{"formula": "Au₅In", "sg": "P4/mmm", "xc": "PET-OMat-S (machine-learned potential)", "average volume per atom [A^3/atom]": 19.0}
{"formula": "C4H2ClF6N3O", "sg": "P-1", "xc": "r2SCAN+rVV10", "average partial charge on carbon by Bader partitioning [e]": 1.50, "average partial charge on hydrogen by Bader partitioning [e]": 0.56, "average partial charge on oxygen by Bader partitioning [e]": -0.77, "average partial charge on nitrogen by Bader partitioning [e]": -0.74, "average partial charge on chlorine by Bader partitioning [e]": -0.14, "average partial charge on fluorine by Bader partitioning [e]": -0.67}
{"formula": "C₄H₅IN₄O₂", "sg": "P1̄", "xc": "r2SCAN+rVV10", "average volume per atom [A^3/atom]": 11.4, "expt.": "volume 12.10 Å³/atom (150 K, diffraction)"}
{"formula": "tetragonal Na₃PS₄", "xc": "r²SCAN", "heat of formation [eV/atom]": -1.06}
{"formula": "GaAlB₂N₄", "sg": "P3m1", "xc": "PBEsol+D3(BJ)", "remark": "doubtful: it includes the strain energy of another functional's geometry", "heat of formation [eV/atom]": -0.80}
{"formula": "ZnSnSb₂(110) (I4̄2d)/AgGaTe₂(110) (I4̄2d) interface", "xc": "r2SCAN+rVV10", "W_sep [J/m2]": 1.02, "closest atomic contact across the interface [Å]": 2.62, "potential step due to the interface dipole [eV]": -0.08}
{"formula": "C₄H₈Cl₂CuN₂O₄", "sg": "C2/c", "xc": "r2SCAN+rVV10 shifted to the HSE06 gap", "lowest photon energy with direct absorption coefficient α_dir ≥ 1 μm⁻¹ [eV]": 3.34, "theoretical E_onset − E_g [eV]": 0.16, "lowest photon energy with direct absorption coefficient α_dir ≥ 10 μm⁻¹ [eV]": 3.40, "α at 589 nm (direct transitions only) [per μm]": 0.00, "ideal solar cell efficiency for a 0.5 μm thick absorber with direct absorption only [%]": 1.6}
{"formula": "Ba₃MgIn", "sg": "Cmcm", "xc": "r²SCAN", "V_zz(Mg) [×10²¹ V/m²]": -0.16, "asymmetry parameter η of the Mg EFG tensor": 0.31, "Mg quadrupolar coupling constant C_Q (absolute value) [MHz]": 0.786, "highest Mg NQR frequency [MHz]": 0.231, "V_zz(In) [×10²¹ V/m²]": 0.95, "asymmetry parameter η of the In EFG tensor": 0.48}
{"formula": "Er5Ga3 on AlN(000-1)", "xc": "r2SCAN with HSE06 band edges", "remark": "this method failed its lab check; 4f levels left out", "Schottky barrier Φ_n [eV]": 1.97, "Schottky barrier Φ_p [eV]": 3.64}
{"formula": "Nb₅S₂", "sg": "I4/mmm", "xc": "r2SCAN+rVV10", "rigidity modulus [GPa]": 37, "modulus of elasticity in tension [GPa]": 99}
{"formula": "Ba₂BiInS₅", "sg": "Cmc2₁", "case": "Bi on the Ba site, site 4a at 0 0.11 0", "xc": "r2SCAN+rVV10 with HSE06 band edges", "number of unpaired electrons in the +1 charge state": 0.00, "number of unpaired electrons in the 0 charge state": 1}
{"formula": "YCrSnO₆", "sg": "Cc", "xc": "r2SCAN+U", "valence band effective density of states N_v at 300 K [cm^-3]": 1.6e+20, "spacing between the uppermost valence band and the next one of like spin [eV]": 0.01, "energy offset to the valence-band maximum of the other spin channel [eV]": 0.40}